Calculated properties

compound	symmetry	case	theory	result	experiment
Y3Zn2	#127	-	r2SCAN	colour parameter L* 78; CIE a* 0.00; colour coordinate b* 13; CIELAB chroma 13	-
CoPtF6	#148	-	r2SCAN+U	u_rms of Co along c at 298 K 0.085 Å; rms displacement of Co perpendicular to c at 298 K 0.084 Å; u_rms of Pt along c at 298 K 0.073 Å; rms displacement of Pt perpendicular to c at 298 K 0.076 Å; u_rms of F along c at 298 K 0.114 Å; rms displacement of F perpendicular to c at 298 K 0.106 Å	-
La2CoNi3Sb4	#115	Sb-121 Mossbauer data	r2SCAN	⟨δ⟩ relative to InSb 1.28 mm/s	-
Mn6FePt	#123	-	r2SCAN	ω_p 3.69 eV; Fermi-surface rms average of v_F 3.63 ×10⁵ m/s; λ × ρ_0 15.3 ×10⁻¹⁶ Ω m²; lowest Drude plasma frequency 3.55 eV; largest principal plasma frequency 3.75 eV; resistivity scaling figure of merit ρλ for the best axis 14.3 ×10⁻¹⁶ Ω m²	-
Na3Sc2PuS6	#12	-	r2SCAN	magnetic moment 0.00 Bohr magnetons per atom	-
Mg2ZnNiO4	#10	-	r2SCAN+U	shear modulus G 108 GPa; modulus of elasticity 271 GPa; Poisson ratio 0.25; density 5.25 g/cm3; modulus of hydrostatic compression 184 GPa; universal anisotropy 0.12	-
Zr5ReOs4	#12	-	r2SCAN	calculated bandgap 0.00 eV	-
Ag2Pd3Zn	#123	-	PBEsol	resistivity ρ at 300 K 2.7 uOhm cm	-
Zr2AgAl	P4/mmm	+1.5% uniaxial strain along [110]	PET-OMAD-S (machine-learned potential)	total energy per atom referenced to zero strain 1.588 meV per atom; uniaxial stress σ (positive in tension) 1.852 GPa	-
ZrSnTe3	Fddd	(101) surface	r2SCAN	surface energy 0.19 J m⁻²	-
ZrRhAs	#216	at 600 K	r2SCAN	phonon thermal conductivity 11 W/(m·K); κ_lat without phonon-isotope scattering 11 W/(m·K); lattice thermal conductivity of a polycrystal with 100 nm grains 8.0 W/(m·K); phononic thermal diffusivity 4.9 mm²/s; volumetric heat capacity at constant volume 2.18 MJ/(m³ K); heat-capacity-weighted anharmonic phonon linewidth as a percentage of frequency 0.72	-
potassium tetrachloroplumbate(II) (K2PbCl4)	#12	on the lattice of Rb2PbCl4	PBEsol	Hill shear modulus 5.54 GPa; modulus of elasticity (Hill average) 13.10 GPa; ν_H 0.181; aggregate compressional wave velocity V_P 2.112 km/s; polycrystalline shear wave velocity 1.317 km/s	-
La2Ni2Sn	P4/mbm	-	r2SCAN	B_0 71 GPa	-
TlMoH2Cl8	P-1	-	HSE06	calculated direct gap E_g^dir 1.42 eV	-
Mg3Se2Te (010)	#9	13.0 Å film	r2SCAN+rVV10	surface electron affinity (EA) 3.28 eV	-
Ba4Rh3C5	C2/m	-	r2SCAN	per-atom electron population of the occupied Ba(5p) states 6.0; Ba 5p-band center vs. E_F (occupied states) -13.86 eV; per-atom electron population of the occupied Rh(4d) states 8.4; Rh 4d-band center vs. E_F (occupied states) -2.25 eV; per-atom electron population of the occupied C(2p) states 3.4; C 2p-band center vs. E_F (occupied states) -4.46 eV	-
aluminum orthoarsenate (AlAsO4)	#65	-	r2SCAN shifted to the HSE06 gap	n (E ∥ a, λ = 589 nm) 1.90; RI at 589 nm (along b) 1.84; refractive index n_c at 589 nm 1.93	AlAsO4 (alarsite, P3121): refractive index 1.596 (at 589 nm, in the basal plane); AlAsO4 (alloy, P42/mnm): refractive index 1.95 (at 589 nm, along c)
cesium manganate(VI) (Cs2MnO4)	#62	-	r2SCAN+U	volume per atom 21.1 Å3/atom	volume 20.99 Å³/atom (diffraction)
GeV(BO3)2	#148	-	r2SCAN+U shifted to the HSE06 gap	direct optical absorption onset E_onset at 1 μm⁻¹ 3.58 eV; calculated absorption onset energy minus bandgap 0.38 eV; direct optical absorption onset E_onset at 10 μm⁻¹ 6.81 eV; 589 nm absorption coefficient due to k-conserving transitions 0.00 per μm; η_max of an ideal 0.5 μm thick solar cell (direct transitions only) 1.0 %	-
Zn2SnGeN4	#82	electron transport	HSE06 + spin-orbit coupling	thermoelectric power at 600 K and a carrier density of 1e+18 cm⁻³ -356 uV/K; thermoelectric power at 600 K and a carrier density of 1e+19 cm⁻³ -172 uV/K; thermoelectric power at 600 K and a carrier density of 1e+20 cm⁻³ -53 uV/K	-
In2AlGaS4	#121	on the lattice of In2AlGaSe4	r2SCAN+SOC	near-Fermi-level density of states (DOS, window half-width ≈ 0.2 eV) 0.109 states/eV per atom	-
Nb2RhSi2	C2/m	-	r2SCAN	C11 335 GPa; C12 177 GPa; C13 126 GPa; C22 302 GPa; C23 166 GPa; C33 370 GPa	-
Ca3In2N4	C2/c	-	r2SCAN	electron density-of-states effective mass 0.21 m0; conduction band effective density of states N_c at 300 K 2.5e+18 per cm³; energy difference between the first and second conduction bands 1.34 eV; effective mass (holes) 0.81 m0; valence-band density-of-states effective mass 0.89 m0; valence-band effective DOS at 300 K 2.1e+19 per cm³	-
Sc4Cr2Si3C3	C2/c	-	r2SCAN	ρλ along the worst axis 77.3 ×10⁻¹⁶ Ω m²	-